First-principles data

r²SCAN run on rhombohedral BiS2Tl (space group R-3m, #166) finished: V/N = 27 A^3/atom; vs experiment: volume = 26.59 Å³/atom (295 K, diffraction)
r²SCAN run on BaAl4O7 (space group Pmn21), at 300 K finished: cutoff frequency for 50% of the phonon heat transport = 241 cm-1, cutoff frequency for 90% of the phonon heat transport = 501 cm-1
r²SCAN run on Sr2MnO4 (space group I4/mmm) finished: density = 5.47 g cm⁻³, energy relative to competing phases = -5 meV per atom, crystal binding energy relative to isolated atoms = 5.37 eV atom⁻¹
r²SCAN+U run on FeSO4 (space group Pnma), at 300 K finished: percentage ratio of third-order to harmonic forces under classical thermal sampling = 13, four-phonon percentage of the total scattering rate of heat-carrying phonons = 14, coherences' conductivity κC as a percentage of total lattice thermal conductivity = 15
HSE06 run on glassy N40O20Si40, substitutional germanium on the silicon site (remark: this method missed its lab check in oxides; a learned potential made the glass; often inside a band) finished: standard deviation over sites of the vertical charge transition level above the VBM, charge -1 to -2 = 0.46 eV
r²SCAN run on tetragonal EuFSbZn (space group P4/nmm, #129) finished: DOS-weighted average phonon frequency ωav = 135 cm-1, first-moment Debye temperature = 259 K, width of the largest phonon bandgap = 10 cm-1, E_ZPE = 25.1 meV per atom, constant-volume specific heat capacity at 298 K = 0.267 kJ/(kg K)
r²SCAN+rVV10 run on CoPtSb6 (space group C2/m) finished: μ0M = 0.048 T, Fermi-level spin polarization = 37 %
r²SCAN run on Sr8RhAu2 (space group C2/m) finished: 4d-projected local density of states at the Fermi level per eV per strontium atom = 0.60, 4d-projected local density of states at the Fermi level per eV per rhodium atom = 0.14, 5d-projected local density of states at the Fermi level per eV per gold atom = 0.025